Computed values

As measured, BaMoO4 (I41/a) has a standard entropy of 152.6 J/(mol K) (298.15 K, authors' earlier low-temperature heat capacity).
Task: estimate the r2SCAN result for barium molybdate(VI) (BaMoO4) (I4_1/amd, #141).
Answer: vibrational entropy (50 K) 21.0 J/(mol K), vibrational entropy (100 K) 57.0 J/(mol K), vibrational entropy (200 K) 115.8 J/(mol K), vibrational entropy (298 K) 159.0 J/(mol K), vibrational entropy (600 K) 248.4 J/(mol K) and vibrational entropy (1000 K) 320.4 J/(mol K)

Q: What does r2SCAN give for CrZr2S4 (C2/m, #12)?
A: The energy above hull is 8 meV/atom, the cohesive energy is 5.39 eV/atom, the states at Fermi level is 0.28 per eV per atom, the unenhanced Sommerfeld coefficient is 4.62 mJ/(mol K²) and the density is 4.45 g/cm³.

Measurements on Zn2GeO4 (R-3) find a standard entropy of 145.12 J/(mol K) (298.15 K), a heat capacity of 131.9 J/(mol K) (298.15 K, calorimetry) and a highest zone-centre phonon of 802 cm⁻¹ (micro-Raman).
Task: estimate the harmonic phonons in HSE06 (as a correction to r2SCAN's) result for Zn2GeO4 (R-3).
Answer: vibrational entropy at 298 K by HSE06 144.2 J/(mol K), harmonic heat capacity at 298 K by HSE06 130.9 J/(mol K), ratio of the lowest phonon gap's upper edge to its lower (1 if there is no gap) by HSE06 1.26, highest phonon at Γ without the LO shift by HSE06 808 cm⁻¹, most imaginary phonon (negative, or 0 if there is none) by HSE06 0 cm⁻¹ and lowest optical phonon at Γ (negative if imaginary) by HSE06 68 cm⁻¹

Task: estimate the PBEsol+DMFT result for VCuGa2 (P4/mmm).
Answer: electronic heat capacity coefficient γ 3.796 mJ/(mol K²)